Simulation summary

Formula & Symmetry & Case & Functional & Remark & Result & measured \\
\hline
monoclinic BiAgTlCl$_{6}$ & No. 5 & - & r2SCAN+rVV10 & - & nearest neighbours (Ag–Cl) 2.48 Å; nearest neighbours (Bi–Cl) 2.62 Å; nearest neighbours (Tl–Cl) 3.02 Å & - \\
CsAg2CeF8 (cesium silver cerium fluoride) & I422, no. 97 & - & r²SCAN & - & nearest neighbours (Ag–F) 2.18 Å; nearest neighbours (Ce–F) 2.28 Å; nearest neighbours (Cs–F) 2.96 Å & - \\
trigonal MgBr$_{2}$(0001)/rhombohedral B(10$\bar{1}$1) junction & - & - & r2SCAN+rVV10 & - & work of separation 0.259 J/m²; shortest distance across 3.18 Å; interface dipole -0.417 eV & - \\
Li2AgSn & F-43m & (100) surface, ending in LiAg over LiSn & r²SCAN & - & work function 3.15 eV & - \\
RuB2 on InP(110) & - & - & r²SCAN & - & interface energy 1.03 J/m² & - \\
rhombohedral RuSr$_{4}$O$_{6}$ & No. 167 & - & r²SCAN & - & rms displacement along one axis at 298 K (Sr) 0.079 Å; rms displacement along one axis at 298 K (Ru) 0.058 Å; rms displacement along one axis at 298 K (O) 0.085 Å & - \\
BaMgGa2 & Pnma & - & r²SCAN & - & states at the Fermi level per eV per atom of its element (Ba 5d) 0.61; states at the Fermi level per eV per atom of its element (Ga 4s) 0.024; states at the Fermi level per eV per atom of its element (Ga 4p) 0.69 & - \\
tetragonal NbVC$_{2}$ & No. 141 & cell parameters taken from TaNbC$_{2}$ & LDA & - & density of states within about 0.2 eV of the Fermi level 0.608 states/eV per atom & - \\
MgMn2(PO4)2 & P1 & - & HSE06 & - & computed least direct gap 4.94 eV & - \\
ordered Rb$_{1.5}$K$_{0.5}$MoO$_{4}$ & P-3m1 & - & r²SCAN & - & field gradient Vzz (K) -2.58 ×10²¹ V/m²; field gradient's asymmetry (K) 0.00; quadrupole coupling size (K) 3.77 MHz; highest NQR line (K) 1.88 MHz; field gradient Vzz (Mo) -3.92 ×10²¹ V/m²; field gradient's asymmetry (Mo) 0.00 & - \\
orthorhombic ThCuRbTe$_{3}$ & No. 63 & - & r2SCAN+rVV10 & - & mean electron effective mass 0.79 electron masses & - \\
tetragonal ZnTl$_{2}$MgF$_{6}$ & No. 123 & - & PET-MAD-S 1.6 (machine-learned potential) & - & shear modulus (Hill average) 36.94 GPa; Young's modulus (Hill average) 95.85 GPa; elastic constant C11 130.0 GPa; elastic constant C12 51.40 GPa; elastic constant C13 55.34 GPa; elastic constant C33 125.5 GPa & - \\
BaLu2O4 & Pnma & Ce on Lu's site, site 4c at 0.07 0.25 0.39, in the growth that favours it most & r2SCAN with HSE06 band edges & further charges may be stable & formation energy with Fermi level at valence band top (charge +1) -3.01 eV; formation energy with Fermi level at valence band top (charge 0) 0.14 eV; formation energy with Fermi level at valence band top (charge -1) 5.54 eV & - \\
YHfNi2 & P4/mmm & - & r²SCAN & - & states at the Fermi level 0.85 per eV per atom & - \\
Hf2MoVN2 & Pm & - & r²SCAN & - & mean distance from the Mo site to its 3 nearest neighbours 2.142 Å & - \\
Nb3Ge & P42/n & - & r²SCAN & - & elastic constant (C11) 261 GPa; elastic constant (C12) 173 GPa; elastic constant (C13) 130 GPa; elastic constant (C33) 280 GPa; elastic constant (C44) 74.6 GPa; elastic constant (C66) 85.9 GPa & - \\
orthorhombic MoTi$_{2}$Ge$_{6}$ & No. 21 & - & HSE06 & - & formation energy -0.35 eV per atom & - \\
monoclinic Pt$_{3}$Ni$_{4}$V$_{2}$ & No. 12 & - & r²SCAN & - & mean Bader basin volume (V) 9.0 Å³; mean Bader basin volume (Ni) 11.0 Å³; mean Bader basin volume (Pt) 17.1 Å³ & - \\
orthorhombic Rh$_{2}$Ni$_{3}$La & No. 65 & - & r²SCAN & - & plasma frequency 4.20 eV; rms Fermi velocity 3.19 ×10⁵ m/s; resistivity times mean free path 9.78 ×10⁻¹⁶ Ω m²; lowest plasma frequency 4.02 eV; highest plasma frequency 4.33 eV; resistivity times mean free path along best axis 8.70 ×10⁻¹⁶ Ω m² & - \\
glassy Te$_{63}$Ge$_{37}$ & - & - & r2SCAN+rVV10 & a learned potential made the glass & density 5.43 g/cm³ & - \\
cubic zirconium nitride & - & - & PBE & - & bulk modulus 251 GPa & bulk modulus 248 GPa \\
rhombohedral Cd$_{4}$MgSe$_{3}$Te$_{2}$ & No. 160 & - & TASK & - & mean electron effective mass 0.18 electron masses & - \\
monoclinic Ho$_{2}$Si$_{4}$CN$_{6}$ & No. 14 & holmium vacancy defect (Vac$_{\mathrm{Ho}}$), Wyckoff 4e, fractional coordinates (0.17, 0.07, 0.91), defect formation energy minimized over allowed chemical potentials & r2SCAN with HSE06 band edges & - & formation energy with Fermi level at valence band top (charge +2) 6.26 eV; formation energy with Fermi level at valence band top (charge -2) 9.01 eV; formation energy with Fermi level at valence band top (charge -3) 10.82 eV & - \\
rhombohedral Rh$_{6}$CaSe$_{8}$ & No. 148 & - & r²SCAN & - & field gradient Vzz (Ca) -2.79 ×10²¹ V/m²; field gradient's asymmetry (Ca) 0.00; quadrupole coupling size (Ca) 2.75 MHz; highest NQR line (Ca) 0.590 MHz; field gradient Vzz (Rh) 2.04 ×10²¹ V/m²; field gradient's asymmetry (Rh) 0.93 & - \\
Pm-3m LuMg(111) on P41212 Ti5Si4(100) & - & - & r2SCAN+rVV10 & - & work of separation 3.00 J/m²; shortest distance across 2.61 Å; contact potential -0.87 eV & - \\
tetragonal In$_{2}$Pd$_{12}$ZrHf & No. 139 & - & PBEsol & - & formation energy -0.70 eV per atom & - \\
monoclinic Sb$_{3}$AsTe$_{6}$ & No. 11 & conduction electrons & HSE06 + spin-orbit coupling & - & highest power factor over relaxation time (300 K) 4.0 ×10¹⁰ W/(m K² s); highest power factor over relaxation time (600 K) 8.2 ×10¹⁰ W/(m K² s); highest power factor over relaxation time (900 K) 14 ×10¹⁰ W/(m K² s) & - \\
DySb3Se6 & P21/m & gap: HSE06, wavelength: 400, period: 110, width: 33, height: 164 & r2SCAN with the gap of HSE06, with independent particles & - & film's refractive index n at 400 nm 4.03; film's extinction coefficient k at 400 nm 2.55 & - \\
monoclinic silver permanganate & No. 14 & - & HSE06 + spin-orbit coupling & - & undoped carriers of each sign (900 K) 1.3e+17 per cm³ & - \\
tetragonal Al$_{4}$Ti & No. 87 & - & r²SCAN & - & volume 15.9 Å³ per atom & - \\
glassy S$_{68}$Sb$_{32}$ & - & - & r2SCAN+rVV10 & a learned potential made the glass & harmonic heat capacity (500 K) 0.397 J/(g K); harmonic heat capacity (600 K) 0.401 J/(g K) & - \\
orthorhombic Re$_{4}$ThP$_{2}$ & No. 65 & - & r²SCAN & - & interband ε2 (0.5 eV) 17; interband ε2 (0.75 eV) 18; interband ε2 (1 eV) 13; interband ε2 (1.25 eV) 14; interband ε2 (1.5 eV) 15; interband ε2 (2 eV) 22 & - \\